rubidium bismuth manganese chloride (RbBiMnCl6) in P-31c was studied in r2SCAN+U+rVV10, where its Curie Weiss temperature equals -1.3 K.
Within r2SCAN meta-GGA, Gd2TeO6 in P2_12_12_1 is found to have a Curie Weiss temperature of -3.0 K.
Within r2SCAN meta-GGA, MnCr2Se3S in Cm is found to have a Curie Weiss temperature of -94 K.
hafnium iron cobalt boride (HfFeCoB2) in I-4m2 was studied in r2SCAN meta-GGA, where its Curie Weiss temperature equals 190 K.
Within r2SCAN+U, MnPO4·H2O in C2/c is found to have a Curie Weiss temperature of -12 K.
SrFe(AsO4)2 in C2/m was studied in r2SCAN+U, where its Curie Weiss temperature equals -44 K.
Within r2SCAN meta-GGA, cesium gadolinium chromium oxide (CsGdCr2O8) in P-3m1 is found to have a Curie Weiss temperature of -2.4 K.
WCrCoIr in Pmmm was studied in r2SCAN meta-GGA, where its Curie Weiss temperature equals 434 K.
the Ti-Cr-Bi compound Ti6CrBi2 in P-62m was studied in r2SCAN meta-GGA (remark: With all its spins parallel, the crystal lies 56 meV per spin above this order in r2SCAN, which is far more than in the model. So its spins don't follow the model, and none of these values can be relied on), where its Curie Weiss temperature equals 108 K.
Within r2SCAN meta-GGA, calcium chromium niobium oxide (Ca2CrNbO6) in Fm-3m is found to have a Curie Weiss temperature of -277 K.
Within r2SCAN meta-GGA, zinc rhodium fluoride (ZnRhF6) in R-3 is found to have a Curie Weiss temperature of 0.37 K.
Li3MnO4 in Pmn21 was studied in r2SCAN+U, where its Curie Weiss temperature equals 5.5 K.
hafnium vanadium fluoride (HfVF6) in Fm-3m was studied in r2SCAN+U, where its Curie Weiss temperature equals -15 K.
Within r2SCAN+U, CoSnF6 in R-3 is found to have a Curie Weiss temperature of -6.3 K.
Within r2SCAN+U, Na2Cr(CO3)(PO4) in P2_1/m is found to have a Curie Weiss temperature of -8.8 K.
Cd2FeGeO4 in P1 was studied in r2SCAN+U, where its Curie Weiss temperature equals -24 K.
BaNi6P2 in P4/mmm was studied in r2SCAN meta-GGA, where its Curie Weiss temperature equals -20 K.
Fe2P2O7 in P2_1/c was studied in r2SCAN+U, where its Curie Weiss temperature equals 10 K.
calcium gallium iridium oxide (Ca2GaIrO6) in P2_1/c was studied in r2SCAN meta-GGA, where its Curie Weiss temperature equals -59 K.
Within r2SCAN+U, lithium copper tungsten oxide (Li2CuW2O8) in P-1 is found to have a Curie Weiss temperature of -6.0 K. Experimentally, it has a Curie-Weiss temperature of -12 K (roughly, from the susceptibility above 80 K, on a polycrystal).
Within r2SCAN meta-GGA, rhodium tin fluoride (RhSnF6) in P-1 is found to have a Curie Weiss temperature of 0.86 K.
potassium cobalt fluoride (K2CoF6) in Fm-3m was studied in r2SCAN+U, where its Curie Weiss temperature equals -0.75 K.
Within r2SCAN+U, cesium magnesium vanadium fluoride (Cs2MgVF6) in Fm-3m is found to have a Curie Weiss temperature of -0.71 K.
RbPbTiCl6 in P1 was studied in r2SCAN+U+rVV10, where its Curie Weiss temperature equals -0.26 K.
Within r2SCAN+U, MgMnTeO6 in P-31c is found to have a Curie Weiss temperature of -17 K.
Gd4CrOS6 in Cc was studied in r2SCAN meta-GGA, where its Curie Weiss temperature equals -26 K.
Within r2SCAN meta-GGA, strontium manganese germanide (SrMnGe) in P4/nmm is found to have a Curie Weiss temperature of -1420 K.
Ag3SiF8 in C222 was studied in r2SCAN meta-GGA, where its Curie Weiss temperature equals 138 K.
gadolinium yttrium sulfide (GdY3S6) in P2_1/m was studied in r2SCAN meta-GGA, where its Curie Weiss temperature equals 2.6 K.
Within r2SCAN meta-GGA, lanthanum copper aluminum oxide (La3CuAl2O9) in P-3m1 is found to have a Curie Weiss temperature of -155 K.
Within r2SCAN meta-GGA, iron aluminum sulfide (FeAl2S4) in I-4 is found to have a Curie Weiss temperature of -8.0 K.